r²SCAN run on Hf3NiCu2Al3 in P-62m finished: rigidity modulus = 84 GPa, Young's modulus = 211 GPa
PBE0@PBE run on NaInO2 in R-3m, +1% [0001] uniaxial strain finished: calculated smallest direct gap = 4.238 eV [measured: unstrained NaInO2 (rhombohedral delafossite, R-3m): band gap = 3.9 eV (powder, diffuse reflectance spectroscopy)]
r²SCAN run on BeV2O6 in C2/c finished: electronic contribution to the dielectric constant from r2SCAN = 3.73
PET-OMAD-S (machine-learned potential) run on SrSi2 in R-3m finished: frequency of the lowest Γ-point optical mode (negative values denote imaginary frequencies) = 130.3 cm^-1
r²SCAN run on TiFeCo4Si2 in I41/amd finished: highest magnetic moment on any atom = 3.10 Bohr magnetons, magnetization = 1.03 T, magnitude of the spin polarisation P at the Fermi energy = 100 %, energy by which FM order is favored over the best competing order = 111 meV per magnetic atom
a learned potential, on a structure that the potential relaxed and DFT didn't run on YInZr2N2 in P63/mmc finished: mean atomic volume of the structure optimised with a machine-learned potential and not with DFT = 16.23 Å³ per atom, MLFF formation energy E_form of the MLFF-optimised structure without DFT re-optimisation = -1.416 eV/atom, machine-learned force field energy above the hull of competing phases (MLFF-optimised geometry, not optimised by DFT) = 55 meV per atom
LDA run on Y2Te2Se, two-dimensional (2D) nanosheet, 2L, parallel, top-layer Te over bottom-layer Y finished: calculated smallest direct gap = 1.233 eV
r²SCAN run on LuZnPO in R-3m finished: formation energy per atom = -2.02 eV/atom